Q: What does DFT (PBEsol) give for LaLuScCd3 (I4/mmm)?
A: The volume is 24.2 Å³ per atom.

Q: What does r2SCAN meta-GGA give for Mg₂S₄TeZn₃ (R3m)?
A: The volume is 22.6 Å³ per atom.

Task: estimate the PET-OMat-S (machine-learned potential) result for Cr₄GaZn (P4/nmm) (remark: not the ground state).
Answer: volume 12.8 Å³ per atom

Task: estimate the r2SCAN+rVV10 result for TlCu(SO4)(OH) (P21/m).
Answer: volume 12.5 Å³ per atom
Measurements on it find a volume of 12.96 Å³/atom (diffraction).

Q: What does r2SCAN+U+rVV10 give for B₂F₈V (C2/m)?
A: The volume is 11.5 Å³ per atom.

Task: estimate the DFT (PBEsol) result for Lu₂SnTe (I4̄2d).
Answer: volume 38.2 Å³ per atom

Task: estimate the SCAN+rVV10 result for IrTeF (P3m1).
Answer: volume 18.4 Å³ per atom

Task: estimate the r2SCAN meta-GGA result for Co₂IrW (Cmcm).
Answer: volume 12.6 Å³ per atom

Task: estimate the r2SCAN meta-GGA result for MnSi₄Ti (F222).
Answer: volume 12.8 Å³ per atom

Q: What does r2SCAN+rVV10 give for KIn2Bi3 (P-421m)?
A: The volume is 33.1 Å³ per atom.

Task: estimate the GAM result for GaLaLi₂O₄ (I4̄2m).
Answer: volume 12.3 Å³ per atom

Task: estimate the PET-OMat (a learned potential that was trained on PBE), at its own relaxed structure and not DFT's result for wurtzite CdS (P63mc).
Answer: volume 26.2 Å³ per atom
In the lab, CdS (P63mc) shows a volume of 25.12 Å³/atom (diffraction).

Task: estimate the r2SCAN meta-GGA result for CaHf₂P₃ (P3̄m1).
Answer: volume 19.8 Å³ per atom

Task: estimate the r2SCAN meta-GGA result for B₂IrNi₃ (C2/m).
Answer: volume 10.1 Å³ per atom

Q: What does DFT (PBEsol) give for AuI₂K₃ (I4/mmm)?
A: The volume is 41.1 Å³ per atom.

Task: estimate the PBEsol+D3 result for Ba₃Sn₅ (Cmcm) (+3% biaxial strain in the (001) plane).
Answer: volume 34.6 Å³ per atom
When unstrained Ba3Sn5 (Cmcm) is measured, the volume is 34.51 Å³/atom (diffraction).